Within PBEsol, Zr3ZnP (#63) is found to have a D(E) averaged from about 0.2 eV below to about 0.2 eV above E_F of 0.758 states/eV per atom, a modulus of rigidity (Hill average) of 45.80 GPa, a Young's modulus (Voigt–Reuss–Hill average) of 121.4 GPa, a ν (Hill average) of 0.325, a polycrystalline longitudinal elastic wave velocity v_l of 5.251 km/s and a polycrystalline shear wave velocity of 2.674 km/s.
Within r2SCAN, CrB2 (R-3m) is found to have a ρ_calc of 5.26 g/cc, an energy relative to the most stable decomposition products of 13 meV per atom, an atomisation energy per atom of 5.63 eV per atom and a DOS at E_F of 0.33 per eV per atom. Measurements on CrB2 (P6/mmm) find a density of 5.2 g/cm³ (ceramic, bulk density).
Within r2SCAN, Hf2CrRh (#123) is found to have a bulk modulus K of 161 GPa.
Within r2SCAN, Ti4Ru5Sn (#123) is found to have a spectral reflectance R(λ) at 450 nm of 61 %, a spectral reflectance R(λ) at 550 nm of 57 %, a spectral reflectance R(λ) at 633 nm of 58 % and a spectral reflectance R(λ) at 650 nm of 57 %.
Within r2SCAN+rVV10, BaLaO2I (#11) is found to have a distance to the convex hull of 39 meV per atom, an atomisation energy per atom of 5.80 eV per atom, a ρ_calc of 5.26 g/cc and a SOC-corrected formation energy of -3.079 eV per atom.
Within r2SCAN, Ca3NiIn3Sn2 (#189) is found to have an unscreened plasma frequency of 3.18 eV, a √⟨v_F²⟩ of 5.95 ×10⁵ m/s, a ρ_0 × λ of 30.6 ×10⁻¹⁶ Ω m², a lowest plasma frequency ω_p of 3.13 eV, a largest principal plasma frequency of 3.29 eV and a ρλ product along the best axis of 27.2 ×10⁻¹⁶ Ω m².
Pt3In2Bi (#63) was studied in r2SCAN, where its EFG tensor eigenvalue V_zz for In equals 8.25 ×10²¹ V/m², its EFG asymmetry parameter η at the In site equals 0.33, its magnitude of e²qQ/h at the In site equals 154 MHz, its highest nuclear quadrupole resonance frequency of indium equals 25.4 MHz and its EFG asymmetry parameter η at the Bi site equals 1.
Within PBEsol, EuPd2P2 (I4/mmm) is found to have a bulk resistivity at room temperature of 21.0 μΩ-cm.
Within HSE06, a H interstitial (H_i) in wittichenite (BiCu3S3) is found to have a (-/+) transition level above the valence band of 0.96 eV and a (-/+) transition level below the conduction band of 0.75 eV.
La2MnAlS6 (#14) was studied in r2SCAN, where its magnitude of e²qQ/h at the Mn site equals 9.18 MHz, its highest nuclear quadrupole resonance frequency of manganese equals 2.44 MHz, its EFG tensor eigenvalue V_zz for Al equals -3.50 ×10²¹ V/m², its EFG asymmetry parameter η at the Al site equals 0.96, its magnitude of e²qQ/h at the Al site equals 12.4 MHz and its highest nuclear quadrupole resonance frequency of aluminum equals 3.30 MHz.
Within r2SCAN, RhPtCu6 (#123) is found to have a number of electrons in occupied 4d states per Rh atom of 8.6, a centroid of the occupied Rh 4d PDOS (E_F = 0) of -2.13 eV, a number of electrons in occupied 5d states per Pt atom of 9.3, a centroid of the occupied Pt 5d PDOS (E_F = 0) of -3.20 eV, a number of electrons in occupied 3d states per Cu atom of 9.8 and a centroid of the occupied Cu 3d PDOS (E_F = 0) of -2.56 eV.
Within r2SCAN+rVV10, Nb2Sb2S7 (Imm2) is found to have a distance to the convex hull of 98 meV per atom, an atomisation energy per atom of 4.41 eV per atom, a ρ_calc of 3.89 g/cc and a SOC-corrected formation energy of -0.712 eV per atom.
Within r2SCAN, ScMn6Ge6 (#71) is found to have a number of electrons in occupied 4p states per Ge atom of 3.0 and a centroid of the occupied Ge 4p PDOS (E_F = 0) of -3.69 eV.
Within r2SCAN, Mn5Si2 (#92) is found to have an rms atomic displacement of manganese per Cartesian direction at 0 K of 0.042 Å and an rms atomic displacement of silicon per Cartesian direction at 0 K of 0.050 Å.
Ba2Mg2MnF10 (C2/m) was studied in r2SCAN+U, where its electron band mass equals 0.58 m₀.
Within r2SCAN, Ca3WO6 (C2/m) (remark: has imaginary modes; without LO-TO splitting) is found to have a maximum zone-center phonon frequency (no LO-TO splitting) of 825 cm-1. In the lab, Ca3WO6 (P21/c) shows a highest zone-centre phonon of 810 cm⁻¹ (polycrystal, Raman).
Within r2SCAN, ErHg2 (P6/mmm) is found to have an Er 5d projected DOS at the Fermi level (states/eV per Er atom) of 0.98 and a Hg 5d projected DOS at the Fermi level (states/eV per Hg atom) of 0.025.
A N vacancy defect (Vac_N) in α-TiNI was studied in HSE06 (remark: further charges may be stable), where its (2+/3+) triple donor level above the valence band equals 0.35 eV, its (2+/3+) triple donor level below the conduction band equals 0.19 eV, its (+/2+) double donor level above the valence band equals 0.43 eV, its (+/2+) double donor level below the conduction band equals 0.12 eV, its (0/+) donor level above the valence band equals 0.55 eV and its (0/+) donor level below the conduction band equals 0.00 eV.
Within r2SCAN+U, Ca3FeRhO6 (#167) is found to have a Δa/a (%) per 1% ΔV/V of 0.36 and a percent expansion of the c axis for 1% volume expansion of 0.28.
Sn on In's site in Ba4In2Te2Se5 (P4/mbm) (in the growth that favours it most) was studied in r2SCAN+rVV10 with HSE06 band edges, where its E_form (E_F at midgap) equals 0.48 eV.
the CrB-type TaB(010)/tetragonal CuMnAs(100) interface was studied in r2SCAN+rVV10, where its work of separation (WoS) equals 3.89 J/m², its minimum atom–atom distance between film and substrate equals 2.35 Å and its work function of TaB minus that of CuMnAs equals 0.17 eV.
Ba2Pd2Ga3 (#12) was studied in r2SCAN, where its Ba 5d projected DOS at the Fermi level (states/eV per Ba atom) equals 0.49, its Pd 4d projected DOS at the Fermi level (states/eV per Pd atom) equals 0.22, its Ga 4s projected DOS at the Fermi level (states/eV per Ga atom) equals 0.039 and its Ga 4p projected DOS at the Fermi level (states/eV per Ga atom) equals 0.55.
Within r2SCAN, Ca2MoO5 (#5) is found to have an average second-order on-site IFC of Ca atoms of 141 N/m, an average second-order on-site IFC of Mo atoms of 723 N/m and an average second-order on-site IFC of O atoms of 216 N/m.
LaYAg2Sb4 (#99) was studied in r2SCAN+rVV10, where its total DOS at the Fermi energy calculated with SOC equals 0.20 per eV per atom.
K2Tl3NpS6 (C2/m) was studied in r2SCAN+rVV10 shifted to the HSE06 gap, where its calculated E_onset − E_g equals 0.47 eV, its threshold energy for direct absorption of 10 per micrometer equals 2.26 eV, its absorption coefficient at 589 nm from direct transitions equals 0.47 per μm and its ideal solar cell efficiency η (thickness L = 0.5 μm, direct absorption) equals 17.4 %.
Within r2SCAN and PBEsol+U, 6H-perovskite Ba3SmRu2O9 (remark: has imaginary modes) is found to have an ε_∞ of 7.23, an ε_ionic of 19.9, a refractive index (RI) of 2.69, a birefringence of 0.745, a reflectance in the transparent region below the gap of 0.210 and an α_el of 36.2 Å³ per formula unit.
NP-LaPdSn was studied in r2SCAN, where its total magnetic moment per atom equals 0.00 Bohr magnetons per atom.
Within r2SCAN, AgMgSe2 (P4/mmm) is found to have a shear modulus G of 34.3 GPa, a modulus of elasticity in tension of 89.0 GPa, a Poisson ratio (ν) of 0.30, a ρ_calc of 5.86 g/cc, a bulk modulus of elasticity of 73.1 GPa and a universal anisotropy factor A_U of 0.41.
Within r2SCAN+rVV10 and r2SCAN, La3Au3Bi4 (#220) is found to have a Frohlich constant for electrons of 0.081, an electron polaron binding energy of 1.0 meV, a polaron mass for electrons of 0.19 m₀, a hole polaron coupling constant (Froehlich alpha) of 0.171, a polaron binding energy E_p (holes) of 2.2 meV and a m* (hole polaron) of 1.1 m₀.
Within r2SCAN with HSE06 band edges, a substitutional N impurity at the O site (N_O) in Na4GeO4 (#2) (2i site at (0.35, 0.85, 0.93)) is found to have a (0/+) donor level above the valence band of 1.19 eV, a (0/+) donor level below the conduction band of 3.47 eV, a (-/0) acceptor level above the valence band of 3.17 eV and a (-/0) acceptor level below the conduction band of 1.48 eV.
Within r2SCAN, Mg3Pt4Al7 (#12) is found to have a Pt 5d projected DOS at the Fermi level (states/eV per Pt atom) of 0.19 and an Al 3p projected DOS at the Fermi level (states/eV per Al atom) of 0.35.
Mn4Se3S2 (#12) was studied in r2SCAN, where its d ln M/d ln V equals 0.24 and its bulk modulus of elasticity equals 56.2 GPa.